First-principles data

Calculations on AlB2-type NbB2 [P6/mmm] with GGA-PBEsol yield a second-order elastic constant C44 of 240.5 GPa, a frequency of the highest optical mode at Γ in the computed cell of 810.9 1/cm, a ν_H of 0.202, a polycrystalline longitudinal sound velocity of 9.294 km/s, a polycrystalline shear wave velocity of 5.681 km/s and a θ_D from elastic constants of 894.6 K. Experiment gives NbB2 (P6/mmm) a Debye temperature of 606 K (calorimetric, low-temperature heat capacity). Calculations on zinc-blende BN (under biaxial strain of -3% in the (001) plane) with GGA-PBEsol (remark: without LO-TO splitting) yield a maximum zone-center phonon frequency (no LO-TO splitting) of 1113 1/cm. In experiments on unstrained BN (zinc blende (cubic), F-43m), the highest zone-centre phonon is 1056 cm⁻¹ (Raman scattering). With r2SCAN meta-GGA, we obtain for chalcopyrite AlCuSe₂ a ΔE_f of -0.8 eV/atom. Calculations on the (0001) facet of sodium thorium arsenide NaTh₃As₄ [No. 166] with r2SCAN meta-GGA yield a surface energy of 0.4 J m-2. With r2SCAN+rVV10, we obtain for CdS₄SiSr [No. 82] a calculated bandgap of 2.7 eV. In experiments on CdS4SiSr (orthorhombic layered, Ama2), the band gap is 3.61 eV (powder, UV-vis-NIR diffuse reflectance). With MEAM (force field), we obtain for fcc Ir [No. 225] a G_Hill of 225.0 GPa, an E_Hill of 561.7 GPa, a second-order elastic constant C11 of 600.5 GPa, a second-order elastic constant C12 of 257.4 GPa and a second-order elastic constant C44 of 269.8 GPa. As measured, Ir (Fm-3m) has a shear modulus of 210 GPa (fcc), a Young's modulus of 510 GPa (in tension), a C11 of 580 GPa (fcc, 298 K), a C12 of 242 GPa (fcc, 298 K) and a C44 of 256 GPa (single crystal, 300 K). Calculations on the (001) facet of ClMoS₃ [No. 5] with r2SCAN+D4 yield a surface ionization potential of 5.5 eV. Calculations on the lanthanum nickel technetium oxide La₂NiTcO₆ [No. 194] with r2SCAN+rVV10 yield a net magnetization of 0.0 Bohr magnetons per atom. With r2SCAN meta-GGA, we obtain for LiPS₂Tm₂ [No. 160] a volume per atom of 22 Å³/atom. Calculations on the cesium rubidium iodide Cs₂RbI₃ [No. 164] with GGA-PBEsol yield a m_e* of 0.28 mₑ. With HSE06 hybrid DFT, we obtain for the calcium bismuth aluminum oxide CaBiAlO₄ [No. 107] a calculated E_g^dir of 3.43 eV. Calculations on NO₃PZr [No. 9] with r2SCAN+D4 yield a ρ_calc of 4.70 g/cm³. With r2SCAN meta-GGA, we obtain for the gadolinium iridium platinum hydride Gd₂IrPtH₄ [No. 38] (remark: the magnetic order is undecided) a maximum atomic magnetic moment μ_max of 6.93 Bohr magnetons, a magnetization of 1.66 T, an absolute value of the spin polarization at E_F of 11 % and a min(E_non-FM) − E_FM of 1 meV per magnetic atom. With GGA-PBEsol, we obtain for ScZr2Ga2 [P4/mbm] a ΔE_f of -0.6 eV/atom. With r2SCAN meta-GGA, we obtain for tetragonal GdNaO₈W₂ [No. 82] a ρ_calc of 7.25 g/cm³, a decomposition energy ΔE_d (compound minus competing phases) of -34 meV per atom and a cohesive energy of 6.37 eV/atom. With GGA-PBEsol, we obtain for ordered Sc₀.₅Al₀.₅N [No. 156] (under biaxial strain of -1.2% in the (0001) plane) a lowest zone-center optical phonon frequency (negative if imaginary) of 195.6 1/cm, a lattice thermal conductivity at 300 K, averaged over x, y and z of 74.05 W m⁻¹ K⁻¹, a phonon thermal conductivity κ_ph in the plane normal to c at 300 K of 82.64 W m⁻¹ K⁻¹, a lattice thermal conductivity in the c direction at 300 K of 56.85 W m⁻¹ K⁻¹ and an orientation-averaged phonon thermal conductivity at 300 K for isotopically pure material of 74.09 W m⁻¹ K⁻¹.